At the GGA-PBEsol level, BaAg3Al5 in Cmcm shows a bulk modulus B of 72 GPa.

According to r²SCAN, monoclinic Rb$_3$Ti$_8$O$_8$N$_4$ in P2$_1$/m, #11 has a bulk modulus B of 141 GPa.

At the r2SCAN+rVV10 level, rock-salt strontium polonide shows a bulk modulus B of 33 GPa.

At the r²SCAN level, tetragonal Tl$_2$CdGeS$_4$ in I$\bar{4}$2m, #121 shows a bulk modulus B of 32 GPa.

According to r²SCAN, orthorhombic Ca$_3$Pd$_6$Sb$_5$ in Pmmn, #59 has a bulk modulus B of 81 GPa.

At the r2SCAN+rVV10 level, monoclinic Cs$_2$RbCuWSeS$_4$ in P2$_1$/m, #11 shows a bulk modulus B of 15 GPa.

According to revPBE+D3, tetragonal Fe$_2$As (diiron arsenide) in P4/nmm, #129 has a bulk modulus B of 169 GPa. In experiments on it, the bulk modulus is 168.6 GPa (high-pressure synchrotron X-ray diffraction).

According to r²SCAN, orthorhombic InTe$_2$O$_5$F in C222$_1$, #20 has a bulk modulus B of 42 GPa.

At the r²SCAN level, monoclinic CdSn$_2$TeO$_8$ in C2/c, #15 shows a bulk modulus B of 164 GPa.

At the MACE-MPA-0 (machine-learned potential) level, tetragonal Ta$_2$RuNiSn$_2$ in I$\bar{4}$2d, #122 shows a bulk modulus B of 184 GPa.

According to SevenNet-0 (machine-learned potential), orthorhombic RuCo$_7$ in Pmmm, #47 has a bulk modulus B of 185 GPa.

At the r²SCAN level, orthorhombic TiW in Pmma, #51 shows a bulk modulus B of 183 GPa.